crystal	space group	system	theory	result	lab value
SnGe2O6	C2/c	+1% biaxial strain in the (001) plane, other dimensions held	DFT-PBEsol	energy relative to the unstrained cell 1.440 meV/atom; mean in-plane stress, positive in tension 1.741 GPa	-
tetragonal BiSmTe	P4/nmm	-	the free ion's multiplets	free f ion's effective moment at 300 K 1.6 μB	-
orthorhombic Ir$_{2}$PaLu	Pmc2$_{1}$	-	DFT-r2SCAN	formation energy -0.98 eV per atom	-
orthorhombic TiZrSi$_{2}$(100) surface	Pmn2$_{1}$	7.4 Å thin film	rev-vdW-DF2	density of states within about 0.2 eV of the Fermi level 0.595 states/eV per atom	-
MoGeC2	R3m	-	DFT-PBEsol	lowest optical phonon at the zone centre (negative if imaginary) 96.16 cm⁻¹	-
gamma-CuI	F-43m	-	GFN1-xTB (tight binding)	volume 29.7 Å³ per atom	volume 27.74 Å³/atom (diffraction)
ZrSnO4	Cmmm	-	DFT-r2SCAN	density 6.06 g/cm³; energy above competing phases 41 meV/atom; cohesive energy 6.15 eV/atom	-
rhombohedral Tc$_{2}$MoC	R-3m	-	DFT-r2SCAN	formation energy 0.05 eV per atom	-
Ag$_{3}$Pd/Ag(111) surface (T = 150 °C)	-	-	PBE	lowest exchange energy with the second layer -0.27 eV; CO adsorption energy -1.20 eV; C-O stretch of atop CO 2032 cm⁻¹	-
cubic SnTi$_{6}$Sb	Pm-3	-	DFT-PBE	density 6.12 g/cm³; cohesive energy 5.03 eV/atom; states at Fermi level 1.80 per eV per atom	-
orthorhombic Ru$_{3}$VNb$_{2}$	Pmma	-	r2SCAN+rVV10	density 10.05 g/cm³; cohesive energy 6.70 eV/atom; states at Fermi level 0.68 per eV per atom	-
orthorhombic Rh$_{2}$YLu	Amm2	-	DFT-r2SCAN	formation energy -0.83 eV per atom	-
orthorhombic Bi$_{2}$InLiCs$_{2}$	Ibam	-	r2SCAN+rVV10	shear modulus 8 GPa; Young's modulus 20.8 GPa	-
trigonal ZrCu$_{2}$Cl$_{6}$	P-3	-	DD-RSH-CAM with spin-orbit coupling	theoretical excess of the least direct gap over the band gap by DD-RSH-CAM 0.21 eV	-
chalcopyrite CuInS2	I-42d	-	DFT-PBEsol	lattice constant a 5.485 Å; lattice constant c 11.05 Å; density 4.843 g/cm³; mean distance to the nearest neighbour 2.335 Å	a = 5.528, c = 11.08 Å (chalcopyrite, 298 K), density 4.75 g/cm³ (chalcopyrite)
trigonal Al$_{2}$Rb$_{2}$Sb$_{2}$O$_{7}$	P-3m1	-	DFT-r2SCAN	theoretical band gap 3.96 eV	-